{"compound": "CoCu3", "space_group": "P63/mmc", "method": "EAM (force field)", "lowest optical phonon at the zone centre (negative if imaginary) [cm⁻¹]": 106.4}
{"compound": "Ca2PdBr6", "space_group": "C2/m", "method": "r2SCAN+rVV10", "density [g/cm³]": 4.13, "energy above competing phases [meV/atom]": 137, "cohesive energy [eV/atom]": 3.50}
{"compound": "Hf7SeTi2", "space_group": "P-6m2", "method": "r2SCAN", "density [g/cm³]": 11.30, "energy above competing phases [meV/atom]": 64, "cohesive energy [eV/atom]": 5.87, "states at Fermi level [per eV per atom]": 0.59}
{"compound": "defect chalcopyrite cadmium selenogallate", "space_group": "I-4", "method": "G0W0 with the Wannier-Mott model (from r2SCAN)", "energy of the lowest direct exciton by G0W0 and the Bethe-Salpeter equation [eV]": 2.76}
{"compound": "Ac4In3", "space_group": "I-43d", "method": "PBE", "density [g/cm³]": 7.82, "energy above competing phases [meV/atom]": 61, "cohesive energy [eV/atom]": 3.42, "states at Fermi level [per eV per atom]": 1.11}
{"compound": "LiGeN", "space_group": "R-3m", "method": "r2SCAN+rVV10", "formation energy [eV per atom]": -0.20}
{"compound": "Cr2Na5Nb3O10", "space_group": "R3m", "method": "r2SCAN", "volume [Å³ per atom]": 10.7}
{"compound": "vacancy-ordered double perovskite Cs2SnCl6", "space_group": "Fm-3m", "method": "r2SCAN+rVV10 with independent particles and HSE06's gap, at long wavelengths", "long-wave birefringence by independent particles": 0.000, "long-wave refractive index by independent particles": 1.75, "observed": "refractive index 1.672 (powder, at 589 nm, grain immersion in white light)"}